Within GGA-PBEsol, AlPt5P [P4/mmm] is found to have a lowest q = 0 optical phonon frequency ν_opt (minus sign if imaginary) of 69.14 cm⁻¹, a mean coefficient of linear thermal expansion at room temperature of 9.677 ×10⁻⁶ K⁻¹, a Grüneisen γ(300 K) of 2.731, a heat capacity Cp at room temperature of 169.05 J/(mol K) and an entropy at 298.15 K of 253.26 J/(mol K). Os [P6_3/mmc] was studied in GGA-PBEsol, where its entropy at 298.15 K equals 31.72 J/(mol K). In the lab, Os (P63/mmc) shows a standard entropy of 32.6 J/(mol K) (hcp, 298 K). Ca2SiO4 [P21/c] was studied in a learned potential, harmonic, at constant volume, on a structure that the potential relaxed and DFT didn't, where its constant-volume heat capacity CV at 298 K (MLIP, harmonic approximation) equals 125.3 J/(mol K). Measurements on Ca2SiO4 (γ, Pnma) find a heat capacity of 126.8 J/(mol K) (298 K). Ba3In2P4 [Pnnm] was studied in a learned potential, harmonic, at constant volume, on a structure that the potential relaxed and DFT didn't, where its constant-volume heat capacity CV at 298 K (MLIP, harmonic approximation) equals 211.5 J/(mol K). rock-salt SnSe [Fm-3m] was studied in GGA-PBEsol, where its mean coefficient of linear thermal expansion at room temperature equals 19.69 ×10⁻⁶ K⁻¹, its Grüneisen γ(300 K) equals 2.158, its heat capacity Cp at room temperature equals 50.86 J/(mol K) and its entropy at 298.15 K equals 93.48 J/(mol K). When SnSe (Pnma) is measured, the standard entropy is 86.2 J/(mol K) (298 K). When SnSe (α, Pnma) is measured, the heat capacity is 51.91 J/(mol K) (298.15 K). Within r2SCAN, harmonic, at constant volume, monoclinic TaLaO4 is found to have a harmonic vibrational heat capacity at 298 K calculated with r2SCAN of 117.6 J/(mol K). Within GGA-PBEsol, rock salt SrTe [Fm-3m] is found to have a mean coefficient of linear thermal expansion at room temperature of 15.25 ×10⁻⁶ K⁻¹, a Grüneisen γ(300 K) of 1.454, a heat capacity Cp at room temperature of 49.90 J/(mol K) and an entropy at 298.15 K of 91.56 J/(mol K). α-Hf was studied in GGA-PBEsol, where its lowest q = 0 optical phonon frequency ν_opt (minus sign if imaginary) equals 79.89 cm⁻¹, its mean coefficient of linear thermal expansion at room temperature equals 6.447 ×10⁻⁶ K⁻¹, its Grüneisen γ(300 K) equals 1.152, its heat capacity Cp at room temperature equals 25.18 J/(mol K) and its entropy at 298.15 K equals 44.96 J/(mol K). Experiment gives Hf (P63/mmc) a linear thermal expansion coefficient of 5.9 10⁻⁶/K (α (hcp), 273 to 873 K, isotropic average), a Grüneisen parameter of 0.98, a heat capacity of 6.15 cal/(mol K) (hcp, 298.15 K) and a standard entropy of 43.56 J/(mol K) (hcp, 298.15 K). Within GGA-PBEsol, TiScN2 [P4/mmm] is found to have a mean coefficient of linear thermal expansion at room temperature of 7.458 ×10⁻⁶ K⁻¹, a Grüneisen γ(300 K) of 1.863, a heat capacity Cp at room temperature of 75.24 J/(mol K) and an entropy at 298.15 K of 58.32 J/(mol K). GdOF [Pnma] was studied in a learned potential, harmonic, on a structure that the potential relaxed and DFT didn't, where its first phononic band gap edge ratio from a machine-learned interatomic potential (upper/lower, 1 when there is no gap) equals 1.03, its vibrational zero-point energy calculated with a machine learning force field equals 50.7 meV/atom and its vibrational contribution to the entropy at T = 298 K (ML potential) equals 74.7 J/(mol K). Cu3KS2 [P-3m1] (element: K) was studied in a learned potential, harmonic, on a structure that the potential relaxed and DFT didn't, where its first phononic band gap edge ratio from a machine-learned interatomic potential (upper/lower, 1 when there is no gap) equals 1.4, its vibrational zero-point energy calculated with a machine learning force field equals 32.4 meV/atom, its vibrational contribution to the entropy at T = 298 K (ML potential) equals 220.2 J/(mol K), its K phonon band center (MLIP) equals 96 cm⁻¹ and its 1D u_rms (K, 298 K, ML potential) equals 0.168 Å. CuLaO2 [R-3m] was studied in PET-MAD, quasi-harmonic to first order, at constant pressure (on a structure that the potential relaxed and DFT didn't), where its molar heat capacity Cp at room temperature using a machine-learning force field equals 84.4 J/(mol K). rock-salt TiN [Fm-3m] was studied in PET-OMAD-S (machine-learned potential), where its mean coefficient of linear thermal expansion at room temperature equals 5.671 ×10⁻⁶ K⁻¹, its Grüneisen γ(300 K) equals 1.474, its heat capacity Cp at room temperature equals 36.76 J/(mol K) and its entropy at 298.15 K equals 30.28 J/(mol K). Measurements on TiN (Fm-3m) find a linear thermal expansion coefficient of 9.4 10⁻⁶/K (mean), a heat capacity of 36.2 J/(mol K) and a standard entropy of 30.13 J/(mol K). TiLuN2 [R-3m] was studied in PBEsol, quasi-harmonic to first order, at constant pressure, where its constant-pressure heat capacity at room temperature calculated with PBEsol equals 79.6 J/(mol K). ordered InAs0.75Sb0.25 [I-42m] was studied in GGA-PBEsol, where its lowest q = 0 optical phonon frequency ν_opt (minus sign if imaginary) equals 44.26 cm⁻¹, its mean coefficient of linear thermal expansion at room temperature equals 4.793 ×10⁻⁶ K⁻¹, its Grüneisen γ(300 K) equals 0.559, its heat capacity Cp at room temperature equals 47.92 J/(mol K) and its entropy at 298.15 K equals 81.52 J/(mol K). Within r2SCAN, harmonic, at constant volume, ordered Cd0.5Zn0.5CO3 [P-1] is found to have a harmonic vibrational heat capacity at 298 K calculated with r2SCAN of 79.0 J/(mol K). Within GGA-PBEsol, BiCa2 [I4/mmm] is found to have an entropy at 298.15 K of 127.17 J/(mol K). Within a learned potential, harmonic, on a structure that the potential relaxed and DFT didn't, LiPdCu4 [Cmmm] is found to have a first phononic band gap edge ratio from a machine-learned interatomic potential (upper/lower, 1 when there is no gap) of 1.51, a vibrational zero-point energy calculated with a machine learning force field of 36.6 meV/atom and a vibrational contribution to the entropy at T = 298 K (ML potential) of 183.6 J/(mol K). Within PET-OMat, harmonic, on a structure that the potential relaxed and DFT didn't, FeMgLiF6 [Cmmm] is found to have a first phononic band gap edge ratio from a machine-learned interatomic potential (upper/lower, 1 when there is no gap) of 1, a vibrational zero-point energy calculated with a machine learning force field of 54.1 meV/atom and a vibrational contribution to the entropy at T = 298 K (ML potential) of 196.2 J/(mol K). Within PET-OMAD-S (machine-learned potential), PtK2C2 [P-3m1] is found to have an entropy at 298.15 K of 168.40 J/(mol K). Within GGA-PBEsol, L21 InCu2Sc is found to have a lowest q = 0 optical phonon frequency ν_opt (minus sign if imaginary) of 123.5 cm⁻¹, a mean coefficient of linear thermal expansion at room temperature of 14.79 ×10⁻⁶ K⁻¹, a Grüneisen γ(300 K) of 1.946, a heat capacity Cp at room temperature of 98.68 J/(mol K) and an entropy at 298.15 K of 146.32 J/(mol K). Within PET-OMAD-S (machine-learned potential), Rh [Fm-3m] (at 5 gigapascals) is found to have a mean coefficient of linear thermal expansion at room temperature of 7.907 ×10⁻⁶ K⁻¹, a Grüneisen γ(300 K) of 2.529, a heat capacity Cp at room temperature of 23.66 J/(mol K) and an entropy at 298.15 K of 28.76 J/(mol K). As measured, Rh (Fm-3m) at ambient pressure has a linear thermal expansion coefficient of 8.4 10⁻⁶/K (293 K, selected literature value), a Grüneisen parameter of 2.26 (at normal volume (V/V0 = 1)), a heat capacity of 25 J/(mol K) (at STP) and a standard entropy of 32 J/(mol K) (298 K). LiCm2HO3 [Immm] was studied in PBEsol, harmonic, where its PBEsol highest phonon frequency ω_max equals 1501 cm⁻¹, its largest imaginary phonon frequency from PBEsol (shown as negative, 0 if none) equals 0 cm⁻¹, its minimum PBEsol ω_opt at Γ (< 0 if imaginary) equals 73 cm⁻¹ and its vibrational heat capacity at 298 K from PBEsol harmonic phonon calculations equals 2.21 k_B per atom. Within a learned potential, quasi-harmonic to first order, at constant pressure, on a structure that the potential relaxed and DFT didn't, BeLaC5 [Amm2] is found to have a molar heat capacity Cp at room temperature using a machine-learning force field of 91.0 J/(mol K). Within PET-OMAD-S (machine-learned potential), zinc-blende InSb [F-43m] is found to have a mean coefficient of linear thermal expansion at room temperature of 0.335 ×10⁻⁶ K⁻¹, a Grüneisen γ(300 K) of 0.040, a heat capacity Cp at room temperature of 48.34 J/(mol K) and an entropy at 298.15 K of 87.78 J/(mol K). In the lab, it shows a linear thermal expansion coefficient of 4.7 10⁻⁶/K (sphalerite, 300 K), a Grüneisen parameter of 0.5 (298 K), a heat capacity of 11.82 cal/(mol K) (298 K) and a standard entropy of 86.2 J/(mol K) (zincblende, 298 K). ordered Mg0.5Zn0.5O [R-3m] was studied in PET-OMAD-S (machine-learned potential), where its lowest q = 0 optical phonon frequency ν_opt (minus sign if imaginary) equals 174.2 cm⁻¹, its mean coefficient of linear thermal expansion at room temperature equals 13.95 ×10⁻⁶ K⁻¹, its CTE perpendicular to c at room temperature equals 14.70 ×10⁻⁶ K⁻¹, its c-axis coefficient of thermal expansion (CTE) at room temperature equals 12.44 ×10⁻⁶ K⁻¹, its Grüneisen γ(300 K) equals 2.083 and its heat capacity Cp at room temperature equals 41.22 J/(mol K). ordered CaTe0.25Se0.75 [Pm-3m] was studied in GGA-PBEsol, where its mean coefficient of linear thermal expansion at room temperature equals 15.74 ×10⁻⁶ K⁻¹, its Grüneisen γ(300 K) equals 1.544, its heat capacity Cp at room temperature equals 48.84 J/(mol K) and its entropy at 298.15 K equals 73.74 J/(mol K). Within PET-OMAD-S (machine-learned potential), galena (PbS) is found to have a mean coefficient of linear thermal expansion at room temperature of 22.49 ×10⁻⁶ K⁻¹, a Grüneisen γ(300 K) of 2.297, a heat capacity Cp at room temperature of 50.70 J/(mol K) and an entropy at 298.15 K of 92.40 J/(mol K). Measurements on it find a linear thermal expansion coefficient of 20.27 10⁻⁶/K (cubic, 300 K), a Grüneisen parameter of 2.5 (powder, 300 K, thermodynamic), a heat capacity of 49.5 J/(mol K) (298 K) and a standard entropy of 91 J/(mol K) (cubic). gamma-MoC (at 10 gigapascals) was studied in PET-OMAD-S (machine-learned potential), where its lowest q = 0 optical phonon frequency ν_opt (minus sign if imaginary) equals 618.1 cm⁻¹, its mean coefficient of linear thermal expansion at room temperature equals 4.358 ×10⁻⁶ K⁻¹, its CTE perpendicular to c at room temperature equals 4.396 ×10⁻⁶ K⁻¹, its c-axis coefficient of thermal expansion (CTE) at room temperature equals 4.283 ×10⁻⁶ K⁻¹, its Grüneisen γ(300 K) equals 1.640 and its heat capacity Cp at room temperature equals 34.68 J/(mol K). Experiment gives MoC (hexagonal) at ambient pressure a linear thermal expansion coefficient of 5.76 10⁻⁶/K. Experiment gives MoC (phase not stated) at ambient pressure a linear thermal expansion coefficient of 5.67 10⁻⁶/K (298 to 1273 K) and a heat capacity of 8.99 cal/(mol K) (298 K). rock salt BaSe was studied in PET-OMAD-S (machine-learned potential), where its mean coefficient of linear thermal expansion at room temperature equals 14.92 ×10⁻⁶ K⁻¹, its Grüneisen γ(300 K) equals 1.504, its heat capacity Cp at room temperature equals 50.00 J/(mol K) and its entropy at 298.15 K equals 93.36 J/(mol K). In the lab, it shows a standard entropy of 89.6 J/(mol K) (298 K). InI [Cmcm] was studied in GGA-PBEsol, where its lowest q = 0 optical phonon frequency ν_opt (minus sign if imaginary) equals 22.64 cm⁻¹, its mean coefficient of linear thermal expansion at room temperature equals 40.15 ×10⁻⁶ K⁻¹, its Grüneisen γ(300 K) equals 2.127, its heat capacity Cp at room temperature equals 53.34 J/(mol K) and its entropy at 298.15 K equals 117.18 J/(mol K). Experimentally, it has a linear thermal expansion coefficient of 11 10⁻⁶/K (along a, 298 to 498 K, X-ray diffraction), a heat capacity of 51.9 J/(mol K) (298 K) and a standard entropy of 130 J/(mol K) (298 K). rock-salt NaF [Fm-3m] (at 6 GPa) was studied in GGA-PBEsol, where its mean coefficient of linear thermal expansion at room temperature equals 19.70 ×10⁻⁶ K⁻¹, its Grüneisen γ(300 K) equals 1.403, its heat capacity Cp at room temperature equals 44.72 J/(mol K) and its entropy at 298.15 K equals 44.98 J/(mol K). When NaF (Fm-3m) at ambient pressure is measured, the Grüneisen parameter is 1.51 (298 K) and the heat capacity is 46.85 J/(mol K) (298 K). When NaF (cubic, Fm-3m) at ambient pressure is measured, the linear thermal expansion coefficient is 33.5 10⁻⁶/K (single crystal). When NaF (villiaumite, Fm-3m) at ambient pressure is measured, the standard entropy is 12.26 cal/(mol K) (298.15 K).